{"compound": "monoclinic Ca2CuNbO6", "space_group": "P21/c", "method": "HSE06", "computed least direct gap [eV]": 2.44}
{"compound": "FeSi-type RuSi", "space_group": "P213", "system": "+3% uniaxial strain along [001], other dimensions held", "measured": "unstrained RuSi (P213): band gap 0.31 eV (activated resistivity)", "method": "rVV10", "remark": "doubtful: the gap is so narrow that the bands may be crossed or inverted", "computed smallest direct gap [eV]": 0.300}